When amorphous Ga83Si9In8 oxide is calculated with r²SCAN+rVV10 (remark: a learned potential made the glass), the density (d) is 5.054 g/cm³, the E-modulus is 108.419 GPa, the mean cation coordination number is 4.565, the avg. bond length is 1.896 Å and the formation energy relative to the pure elements is -2.079 eV atom⁻¹.

We ran r²SCAN+U on Mg6ZnVO8 in P4/mmm, No. 123 (at 600 K) and found that its κ_L is 11 W/m-K, its isotopically pure lattice thermal conductivity is 11 W/m-K, its lattice thermal conductivity κ_L for 100 nm grains is 6.3 W/m-K, its lattice component of thermal diffusivity is 2.6 mm²/s, its isochoric heat capacity per unit volume is 4.06 MJ/(m³ K) and its heat-capacity-weighted anharmonic linewidth-to-frequency ratio in percent is 3.1.

We ran r²SCAN on cotunnite-type barium difluoride and found that its volume per atom is 18 Å³/atom. When BaF2 (Fm-3m) is measured, the volume is 19.86 Å³/atom (diffraction).

We ran r²SCAN+rVV10 on the monoclinic TaAs2(20-1)/tetragonal In(110) interface and found that its work per unit area to separate the interface into two free surfaces is 1.37 J/m², its minimum atom–atom distance between film and substrate is 2.78 Å and its work function of TaAs2 minus that of In is 1.38 eV.

We ran r²SCAN+rVV10 on US4I in P-1, No. 2 and found that its ΔE_f is -0.9 eV atom⁻¹.

We ran r²SCAN+rVV10 on C6H5ClN4 in P2_1/c, No. 14 and found that its EFG tensor eigenvalue V_zz for Cl is 37.4 ×10²¹ V/m², its chlorine electric field gradient (EFG) asymmetry parameter is 0.25, its size of the Cl NMR quadrupolar coupling C_Q is 73.9 MHz and its highest-frequency Cl NQR line is 37.3 MHz.

We ran r²SCAN+U on Ac2MnFeO6 in Cmmm, No. 65 and found that its avg. Bader charge (Mn) is 1.81 e, its avg. Bader charge (Fe) is 1.89 e, its avg. Bader charge (Ac) is 2.29 e and its avg. Bader charge (O) is -1.38 e.

When Ba3SrMg2Si4O14 in Cm, No. 8 is calculated with r²SCAN, the single-axis rms displacement u_rms (Ba, 0 K) is 0.037 Å, the single-axis rms displacement u_rms (Sr, 0 K) is 0.041 Å, the single-axis rms displacement u_rms (Mg, 0 K) is 0.050 Å, the single-axis rms displacement u_rms (Si, 0 K) is 0.042 Å and the single-axis rms displacement u_rms (O, 0 K) is 0.059 Å.

We ran Meep, on r²SCAN on PdSe2 in Pa-3 and found that its WGP extinction ratio at 365 nm is 20.4 dB and its WGP transmittance at 365 nm is 65 %.

We ran r²SCAN on Rb2SnO2S in Cmcm, No. 63 and found that its average Bader volume per Rb atom is 26.4 Å³, its average Bader volume per Sn atom is 13.0 Å³, its average Bader volume per O atom is 17.0 Å³ and its average Bader volume per S atom is 35.6 Å³.

We ran r²SCAN+rVV10 with HSE06 band edges on the rhombohedral Ga2O3(01-12)/rhombohedral MgPdF6(01-12) interface and found that its valence-band offset (Ga2O3 minus MgPdF6) is 1.03 eV and its conduction-band offset (Ga2O3 minus MgPdF6) is 1.43 eV.

When Ca6GaN5(0001) surface in P6_3/mcm, No. 193 (terminated by a half-occupied layer of Ca, with GaN3 beneath, from the bulk band edges) is calculated with HSE06 (remark: The ionisation energy lies outside the usual range, so it may be wrong), the valence band maximum below the vacuum level is 2.0 eV.